1. Li9SrCd3 (space group C2/m): r2SCAN meta-GGA D(E<sub>F</sub>) 0.38 per eV per atom
2. NiCoB metallic glass (atomic ratio Ni:Co:B = 56:25:19): r2SCAN meta-GGA (remark: a learned potential made the glass) density 8.425 g/cm³, average CN 12.0, average bond distance 2.394 angstrom, energy of formation from the elements -0.00490 eV atom⁻¹
3. hexagonal YNiO<sub>3</sub> (yttrium nickelate) (space group P6<sub>3</sub>cm, #185): r2SCAN+U ΔH<sub>f</sub> -2.38 eV atom⁻¹
4. Pt<sub>3</sub>Nb electrode on a-Al<sub>2</sub>O<sub>3</sub>: r2SCAN with HSE06 band edges (remark: a learned potential made the glass; doubtful) Schottky barrier Φ<sub>p</sub> 3.47 eV
5. ilmenite-type lithium metaniobate (space group R-3, #148): HSE06 hybrid DFT calculated bandgap 5.61 eV; vs measured: LiNbO3 (R3c): optical gap 3.95 eV (taking the gap as indirect, at an unstated temperature, by optical absorption, on a near-stoichiometric single crystal)
6. bcc elemental bismuth: r2SCAN+rVV10 shear modulus G 17.3 GPa, elastic modulus 47.4 GPa, Poisson coefficient 0.37, density 11.4 g/cm³, bulk modulus 59.8 GPa, universal anisotropic index 0.86; vs measured: Bi (R-3m): Young's modulus 31.7 GPa (in tension), Poisson's ratio 0.33 (isotropic), density 9.747 g/cm³ (at STP), bulk modulus 31.3 GPa (cast); Bi (rhombohedral, R-3m): shear modulus 12.5 GPa
7. orthorhombic Mo<sub>2</sub>WNb<sub>3</sub> (space group Imma, #74): r2SCAN meta-GGA R at λ = 450 nm 56 %, R at λ = 550 nm 53 %, R at λ = 633 nm 57 %, R at λ = 650 nm 59 %
8. HoAl3 (space group Pm-3m), (110) surface, ending in 2 Al over HoAl: r2SCAN meta-GGA workfunction 4.07 eV
9. rhombohedral PuCdAg<sub>2</sub>O<sub>6</sub> (space group R-3, #148): HSE06 hybrid DFT calculated bandgap 0.00 eV
10. orthorhombic AlRuCo<sub>3</sub>Ti<sub>3</sub> (space group C222<sub>1</sub>, #20): PET-OMat-S (machine-learned potential) v<sub>t</sub> (polycrystal) 3.442 km s⁻¹, Debye temperature from elastic constants 482.9 K
11. Li3MnTaO6 (space group C2): r2SCAN+U ΔE<sub>hull</sub> 54 meV per atom, density 5.43 g/cm³, spin-orbit-corrected formation energy per atom -2.524 eV atom⁻¹
12. Ho2PtBr2 (space group R-3m): rev-vdW-DF2 volume per atom 27.3 Å³/atom
13. (100) rocksalt titanium(III) nitride surface: r2SCAN meta-GGA surface formation energy 1.52 J/m^2
14. monoclinic MgPbSi<sub>2</sub>O<sub>6</sub> (space group C2/c, #15): r2SCAN meta-GGA ΔH<sub>f</sub> -2.71 eV atom⁻¹
15. hexagonal C<sub>4</sub>H<sub>12</sub>Cl<sub>4</sub>FeP (space group P6<sub>3</sub>mc, #186): r2SCAN+rVV10 net magnetic moment μ 0.00 Bohr magnetons per atom
16. Tl4PuS4 (space group C2/m): r2SCAN+rVV10 shifted to the HSE06 gap calculated absorption onset relative to the band gap 0.50 eV, direct-transition absorption onset at α = 10 × 10⁴ cm⁻¹ 2.80 eV, direct-transition absorption coefficient α(589 nm) 7.1 per μm, η<sub>max</sub> of an ideal 0.5 μm thick solar cell (direct transitions only) 19.1 %
17. ScInSnCl6 (space group P312): HSE06 hybrid DFT calculated smallest direct gap 3.72 eV, calculated fundamental gap including spin–orbit effects 3.55 eV, calculated direct band gap with SOC 3.68 eV
18. orthorhombic Si<sub>2</sub>CGe (space group Fmm2, #42), uniaxial [001] strain of -2.4%, laterally clamped: HSE06 hybrid DFT energy difference ΔE with respect to the unstrained lattice 6.631 meV per atom, tension-positive uniaxial stress -5.468 GPa
19. tetragonal ZnLiRbSe<sub>2</sub> (space group I-4m2, #119): r2SCAN shifted to the HSE06 gap refractive index perpendicular to the c axis at 589 nm 2.31, index of refraction for c-polarized light (589 nm) 2.25
20. NbPtGe (space group P21/m): BEEF-vdW ΔH<sub>f</sub> -0.39 eV atom⁻¹
21. rhombohedral ZnSnF<sub>6</sub> (zinc hexafluorostannate) (space group R-3, #148), valence-band holes: HSE06 + spin-orbit coupling maximum S²σ/τ at 300 K 35 ×10¹⁰ W/(m K² s), maximum S²σ/τ at 600 K 45 ×10¹⁰ W/(m K² s), maximum S²σ/τ at 900 K 43 ×10¹⁰ W/(m K² s)
22. P63/mmc Na3As(0001) on P-3m1 BaMg2As2(0001): r2SCAN+rVV10 with HSE06 band edges valence band offset E<sub>v</sub>(Na<sub>3</sub>As) − E<sub>v</sub>(BaMg<sub>2</sub>As<sub>2</sub>) -0.299 eV, conduction band offset E<sub>c</sub>(Na<sub>3</sub>As) − E<sub>c</sub>(BaMg<sub>2</sub>As<sub>2</sub>) -1.16 eV
23. orthorhombic Ag<sub>3</sub>CaSi<sub>2</sub> (space group Cmmm, #65): PET-OMAD-S (machine-learned potential) Hill-averaged shear modulus G<sub>H</sub> 34.98 GPa, Young's modulus (Voigt–Reuss–Hill average) 92.43 GPa, Poisson's ratio ν<sub>H</sub> in the Hill approximation 0.321, polycrystalline longitudinal sound velocity 4.545 km s⁻¹, v<sub>t</sub> (polycrystal) 2.332 km s⁻¹, Debye temperature from elastic constants 296.4 K
24. cubic zirconium(IV) oxide: r2SCAN meta-GGA average high-frequency dielectric constant 5.320, long-wavelength index of refraction (isotropic average) 2.307, birefringence Δn (n<sub>e</sub> − n<sub>o</sub>) 0.000; vs measured: electronic permittivity 4.8 (cubic), refractive index 2.17 (cubic); ZrO2 (baddeleyite, P21/c): size of the birefringence 0.07 (greatest minus least index)